DFT results

We ran PET-OMAD-S (machine-learned potential) on 3C-gallium monophosphide (GaP) and found that its mean linear thermal expansion coefficient at 300 K is 4.856 10⁻⁶/K, its mean Grüneisen parameter at 300 K is 0.632, its heat capacity at constant pressure at 300 K is 44.02 J/(mol K) and its entropy at 298.15 K is 54.14 J/(mol K). In experiments on it, the linear thermal expansion coefficient is 5.3 10⁻⁶/K (zincblende, 300 K), the Grüneisen parameter is 0.76 (high-temperature value, thermal expansion), the heat capacity is 44.1 J/(mol K) (zincblende, 298.15 K) and the standard entropy is 52.33 J/(mol K) (298 K). When rock-salt LaAs in Fm-3m is calculated with PET-OMAD-S (machine-learned potential), the mean linear thermal expansion coefficient at 300 K is 12.49 10⁻⁶/K, the mean Grüneisen parameter at 300 K is 2.008, the heat capacity at constant pressure at 300 K is 49.94 J/(mol K) and the entropy at 298.15 K is 90.06 J/(mol K). When Sn3PbSe4 in Pm-3m is calculated with DFT-PBEsol, the mean linear thermal expansion coefficient at 300 K is 22.64 10⁻⁶/K, the mean Grüneisen parameter at 300 K is 2.571, the heat capacity at constant pressure at 300 K is 206.48 J/(mol K) and the entropy at 298.15 K is 387.36 J/(mol K). When cubic K₃Ba intermetallic in Fm-3m, no. 225 is calculated with DFT-PBEsol (remark: doubtful), the mean linear thermal expansion coefficient at 300 K is 48.29 10⁻⁶/K, the mean Grüneisen parameter at 300 K is 1.124 and the heat capacity at constant pressure at 300 K is 107.48 J/(mol K). When AlB2-type yttrium diboride (YB2) in P6/mmm, no. 191 is calculated with PET-OMAD-S (machine-learned potential), the mean linear thermal expansion coefficient at 300 K is 7.351 10⁻⁶/K, the mean Grüneisen parameter at 300 K is 1.341, the heat capacity at constant pressure at 300 K is 54.54 J/(mol K) and the entropy at 298.15 K is 45.69 J/(mol K). Measurements on YB2 (P6/mmm) find a linear thermal expansion coefficient of 8.5 10⁻⁶/K (along c, 300 to 900 K). When cubic Ti₃SiRu₄ in Im-3m, no. 229 is calculated with DFT-PBEsol, the mean linear thermal expansion coefficient at 300 K is 6.581 10⁻⁶/K, the mean Grüneisen parameter at 300 K is 1.780, the heat capacity at constant pressure at 300 K is 182.08 J/(mol K) and the entropy at 298.15 K is 199.60 J/(mol K). We ran DFT-PBEsol on AlSb in F-43m and found that its mean linear thermal expansion coefficient at 300 K is 4.005 10⁻⁶/K, its mean Grüneisen parameter at 300 K is 0.499, its heat capacity at constant pressure at 300 K is 45.64 J/(mol K) and its entropy at 298.15 K is 66.36 J/(mol K). Experiment gives it a linear thermal expansion coefficient of 3.7 10⁻⁶/K (zincblende, 300 K), a Grüneisen parameter of 0.6 (high-temperature value, thermal expansion), a heat capacity of 11.07 cal/(mol K) (298 K) and a standard entropy of 64.2 J/(mol K) (298.16 K, low-temperature specific heat). When B1 calcium monosulfide (CaS) is calculated with DFT-PBEsol, the mean linear thermal expansion coefficient at 300 K is 13.49 10⁻⁶/K, the mean Grüneisen parameter at 300 K is 1.463, the heat capacity at constant pressure at 300 K is 46.80 J/(mol K) and the entropy at 298.15 K is 55.82 J/(mol K). Experimentally, CaS (Fm-3m) has a linear thermal expansion coefficient of 17 10⁻⁶/K (rock salt, 298 K), a heat capacity of 47.4 J/(mol K) (single crystal, 298 K) and a standard entropy of 56.5 J/(mol K) (B1, 298 K). We ran PET-OMAD-S (machine-learned potential) on cubic Al₄As₃N in P-43m, no. 215 and found that its mean linear thermal expansion coefficient at 300 K is 3.569 10⁻⁶/K, its mean Grüneisen parameter at 300 K is 0.516, its heat capacity at constant pressure at 300 K is 169.12 J/(mol K) and its entropy at 298.15 K is 194.48 J/(mol K). When cubic niobium vanadium iron antimonide NbV₃Fe₄Sb₄ in P-43m, no. 215 is calculated with DFT-PBEsol, the mean linear thermal expansion coefficient at 300 K is 7.218 10⁻⁶/K, the mean Grüneisen parameter at 300 K is 1.653, the heat capacity at constant pressure at 300 K is 274.4 J/(mol K) and the entropy at 298.15 K is 326.5 J/(mol K). We ran DFT-PBEsol on SrCaGa8 in Cmmm and found that its mean linear thermal expansion coefficient at 300 K is 19.07 10⁻⁶/K, its mean Grüneisen parameter at 300 K is 1.672, its heat capacity at constant pressure at 300 K is 248.6 J/(mol K) and its entropy at 298.15 K is 390.1 J/(mol K). When rock-salt barium monosulfide (BaS) in Fm-3m, no. 225 is calculated with DFT-PBEsol, the mean linear thermal expansion coefficient at 300 K is 12.89 10⁻⁶/K, the mean Grüneisen parameter at 300 K is 1.435, the heat capacity at constant pressure at 300 K is 48.86 J/(mol K) and the entropy at 298.15 K is 78.80 J/(mol K). Experiment gives it a linear thermal expansion coefficient of 12 10⁻⁶/K (cubic, 298 to 1273 K), a heat capacity of 49.37 J/(mol K) (298 K) and a standard entropy of 78 J/(mol K) (298 K). We ran PET-OMAD-S (machine-learned potential) on rhombohedral LiAg intermetallic in R-3m, no. 166 and found that its mean linear thermal expansion coefficient at 300 K is 34.27 10⁻⁶/K, its mean Grüneisen parameter at 300 K is 2.004, its heat capacity at constant pressure at 300 K is 47.20 J/(mol K) and its entropy at 298.15 K is 67.66 J/(mol K). We ran DFT-PBE on cubic lithium fluoride (LiF) in Fm-3m, no. 225 and found that its mean linear thermal expansion coefficient at 300 K is 34.49 10⁻⁶/K, its mean Grüneisen parameter at 300 K is 1.762, its heat capacity at constant pressure at 300 K is 43.32 J/(mol K) and its entropy at 298.15 K is 37.22 J/(mol K). In the lab, LiF (Fm-3m) shows a linear thermal expansion coefficient of 37 10⁻⁶/K (273 to 373 K), a Grüneisen parameter of 1.58 (NaCl structure, high-temperature limit), a heat capacity of 9.994 cal/(mol K) (rock-salt) and a standard entropy of 35.9 J/(mol K) (cubic, 298 K). When fcc iridium (Ir) in Fm-3m, no. 225 is calculated with DFT-PBE, the mean linear thermal expansion coefficient at 300 K is 6.807 10⁻⁶/K, the mean Grüneisen parameter at 300 K is 2.529, the heat capacity at constant pressure at 300 K is 25.08 J/(mol K) and the entropy at 298.15 K is 36.61 J/(mol K). In experiments on it, the linear thermal expansion coefficient is 6.5 10⁻⁶/K (273 to 373 K), the Grüneisen parameter is 2.39, the heat capacity is 25 J/(mol K) (fcc) and the standard entropy is 35.5 J/(mol K) (298.15 K, evaluated compilation). When Sn3GeO8 in Immm is calculated with DFT-PBEsol, the mean linear thermal expansion coefficient at 300 K is 4.472 10⁻⁶/K, the mean Grüneisen parameter at 300 K is 0.955, the heat capacity at constant pressure at 300 K is 223.8 J/(mol K) and the entropy at 298.15 K is 211.9 J/(mol K).